First-principles data

Formula; Space group; System; experiment; Method; Remark; Computed Eg [eV]
CsYCdSe3; Cmcm; on the r2SCAN+rVV10 structure; optical gap = 2.54 eV (for light along the 11.1 Å axis, at an unstated temperature, by optical absorption, on a single crystal); evGW0; -; 3.9
HfTiS3Se; Pm; +1% biaxial strain in the (100) plane; -; LDA; doubtful: the gap is so narrow that the bands may be crossed or inverted; 0.1
HgC4N2H4Br2; Imma; -; -; HSE; -; 3.0
TiCo4Al3; I4/mmm; at 9 GPa; -; LDA; -; 0.0
LuCu6O8I; Fm-3m; -; -; r²SCAN; -; 0.0
CaZn2AlSi; I4mm; -; -; r²SCAN; -; 0.0
CsKCd2As2; P4mm; -; -; HSE; -; 0.8
SrHg4F12; Im-3; -; -; HSE; -; 0.0
Ga4TeS3; P3m1; -0.75% biaxial strain in the (0001) plane; -; HSE06+D3(BJ); -; 0.8
Ac2AuO2; I4/mmm; -; -; r²SCAN; -; 0.0
ZnSc2O; R-3m; on the lattice of MgSc2O; -; HSE; -; 0.0
YAgZnF6; P-31c; -; -; HSE; -; 4.6
TbMn4Au; F-43m; -; -; HSE; not the ground state; 0.0
PbBeZn2S4; P3m1; -; -; r2SCANh; -; 1.1
Y0.9Sc0.1VO4; I41/a; statistically disordered mixed crystal; -; HSE; -; 4.3
ScZrIn; -; (100) film, about 8 Å thick, with Tl for the outermost In; -; HISS+SOC; -; 0.0
Ga2AlN2P; P63mc; -; -; HSE; -; 0.0
niobium dioxide; P21/c; -; NbO2 (I41/a): band gap = 0.88 eV; HSE; -; 1.2
PbFe2V2O8F2; C2/m; -; -; HSE; -; 3.1
C16H20N4O4; P-1; -; -; HSE; -; 4.4
PbSbO2I; -; slab model of the (110) surface, about 11 Å thick (on the ordered crystal's own axes); -; HSE; -; 3.2
AlSb; F-43m; -; band gap = 1.63 eV (300 K); HSE; -; 1.8
Ta2NiS5; Cmcm; on the r2SCAN+rVV10 structure; band gap = 0.27 eV (orthorhombic layered Cmcm, single crystal, infrared spectroscopy); GLLB-SC; -; 0.0
CuNi3O4; I4/mcm; -; -; r2SCAN+U+rVV10; -; 1.0